Calculated properties

r2SCAN+U run on rhombohedral MnFe2HfO6 (R3, rhombohedral) finished: energy by which FM order is favored over the best competing order = -158 meV per magnetic atom
LAK run on cubic LiCaP (F-43m, cubic) finished: net magnetization = 0.00 Bohr magnetons per atom
r2SCAN meta-GGA run on SnP (I4mm), (110) surface finished: E_surf = 0.50 J/m2
r2SCAN meta-GGA run on triclinic Li7NiMo2O10 (P-1, triclinic) (remark: the magnetic order is undecided) finished: largest local moment = 1.58 Bohr magnetons, Js = 0.07 T, magnitude of the spin polarisation of the Fermi-level density of states = 100 %, energy by which FM order is favored over the best competing order = 2 meV per magnetic atom
PBE+D3(BJ) run on GaS, nanosheet, two monolayers stacked with a 180° twist, sulfur above sulfur finished: calculated lowest direct bandgap = 2.337 eV
DFT (PBE) run on cubic Fe3AlC (Pm-3m, cubic), using the Ti3AlC cell parameters finished: net magnetization = 1.30 Bohr magnetons per atom
DFT (PBEsol) run on 4H-SiC (P63mc), at 6 GPa finished: static dielectric constant ε0 = 10.5; vs measured: SiC (4H, P63mc): static permittivity 10 (298 K, undoped)
SevenNet-0 (machine-learned potential) run on L1₁-ordered PtCu, uniaxially strained by +3% along [0001] finished: lowest q = 0 optical phonon frequency ν_opt (minus sign if imaginary) = 85.96 cm-1
HSE06 hybrid DFT run on rhombohedral RbNi2Se3 (R-3m, rhombohedral) finished: calculated Eg (direct) = 1.09 eV
r2SCAN+U fit to orders, Monte Carlo run on tetragonal Fr2NiPdF6 (P4/mmm, tetragonal) finished: T_N from exchange constants fitted to spin-configuration energies = 398 K
r2SCAN meta-GGA run on monoclinic Be2Sb2O5 (C2/c, monoclinic) finished: high-frequency relative permittivity = 5.27, frequency of the lowest-lying optic mode at the zone centre = -205 cm-1, highest Γ-point phonon frequency including LO–TO splitting = 1011 cm-1
r2SCAN meta-GGA run on tetragonal SrCaTi2O6 (I-42m, tetragonal), -3.6% biaxial strain in (001), no Poisson relaxation finished: mh* (harmonic average over directions) = 0.954 m₀, strain energy = 41.98 meV per atom, mean in-plane normal stress in the tension-positive convention = -17.57 GPa
DFT (PBEsol) run on rock-salt NaF (Fm-3m, cubic) finished: B0 = 50 GPa; vs measured: bulk modulus 46.7 GPa (villiaumite, isothermal, static compression)
r2SCAN+rVV10 run on cotunnite-type PbBr2 (Pnma) finished: mean atomic volume = 30.2 Å^3/atom; vs measured: volume 30.34 Å³/atom (diffraction)
DFT (PBEsol) run on trigonal CoCuAl3(11-20) surface (P3m1, trigonal), 6.1 Å slab finished: N(E) within ~0.2 eV of EF = 0.559 states/eV per atom
DFT (PBEsol) run on rhombohedral KO3Nb (R3m, rhombohedral) finished: elastic constant C33 = 239.4 GPa, elastic constant C44 = 36.89 GPa, ν_VRH = 0.337, aggregate compressional wave velocity VP = 6.529 km s⁻¹, isotropic aggregate VS = 3.235 km s⁻¹, Debye characteristic temperature from elastic data = 461.8 K
DFT (PBE) run on TiTaVC2 (R3m) finished: calculated E_gap = 0.00 eV
HSE06+D3 run on trigonal Tl2S (P-3m1, trigonal) finished: D_calc = 8.43 g/cm^3, ΔE vs. competing phases = 18 meV per atom; vs measured: Tl2S (R-3): density 8.39 g/cm³ (298 K)
Boltzmann equation in PET-MAD, on a structure that the potential relaxed and DFT didn't run on trigonal LiGaF3 (P-31m, trigonal), temperature: 300 finished: mean phonon thermal conductivity κph at 300 K from the Peierls-Boltzmann equation with a learned interatomic potential = 3.86 W/mK, largest principal value of the lattice thermal conductivity tensor at 300 K (machine learning interatomic potential, phonon BTE) = 4.35 W/mK, lattice thermal conductivity along the least conductive direction at 300 K (BTE, machine-learned potential) = 3.61 W/mK, κL,max/κL,min at 300 K (MLIP, BTE) = 1.20, average isotopically pure lattice thermal conductivity at 300 K (BTE, machine-learning potential) = 3.87 W/mK, mean ratio of phonon linewidth to phonon frequency at 300 K from the Boltzmann equation with MLIP force constants = 5.6 %
PBEsol+SOC run on B1 PbSe finished: mean atomic volume = 28.2 Å^3/atom; vs measured: volume 28.71 Å³/atom (diffraction)
r2SCAN meta-GGA run on Li2ZnO2 (I4/mmm), no spin finished: mean atomic volume = 10.3 Å^3/atom
DFT-LDA run on BaAl2Si2 (I4/mmm) finished: mean atomic volume = 20.9 Å^3/atom; vs measured: BaAl2Si2 (Pnma): volume 23.12 Å³/atom (10 K, diffraction)
r2SCAN+rVV10 run on monoclinic Cs3Rb(O2)2 (C2, monoclinic) finished: ΔEf = -1.20 eV atom⁻¹
DFT (PBE) run on rock-salt BaS finished: mh* (harmonic average over directions) = 0.535 m₀
isotropic Eliashberg theory in PBEsol run on LaCoSi2 (Cmcm) finished: isotropic Eliashberg Tc = 1.6 K
r2SCAN meta-GGA run on trigonal Mg3Sb2 (P-3m1, trigonal) finished: static dielectric constant ε0 = 26.8
r2SCAN meta-GGA run on α-cristobalite SiO2 (P41212) finished: electron DOS mass = 0.54 m₀, minimum directional electron effective mass = 0.54 m₀, largest principal value of the conduction-band effective mass tensor = 0.54 m₀, splitting between the lowest and next conduction bands at the conduction band minimum = 3.30 eV, hole density-of-states effective mass = 2.21 m₀, effective hole mass mh* along the direction of smallest mass = 2.23 m₀; vs measured: SiO2 (amorphous): electron mass 0.5 m_e (film, tunnelling effective mass, thermally grown thin oxide, Fowler-Nordheim tunnelling)
r2SCAN+rVV10 run on rhombohedral LiAsF6 (R-3, rhombohedral) finished: frequency of the lowest-lying optic mode at the zone centre = 125 cm-1, highest Γ-point phonon frequency including LO–TO splitting = 759 cm-1
DFT (PBEsol) run on YAl3B2N6 (Cm) finished: mean atomic volume = 10.6 Å^3/atom
r2SCAN meta-GGA run on hexagonal Li4Be3Si2 (P-6m2, hexagonal) finished: ΔEf = 0.07 eV atom⁻¹
r2SCAN meta-GGA run on Tl2Cd2Te3 (Imm2) finished: D_calc = 7.11 g/cm^3, ΔE vs. competing phases = 22 meV per atom, E_coh per atom = 2.33 eV atom⁻¹
HSE06 hybrid DFT run on BiSeBr (Pnma) finished: calculated E_gap = 2.20 eV; vs measured: optical gap 1.54 eV (light polarised E perpendicular to c)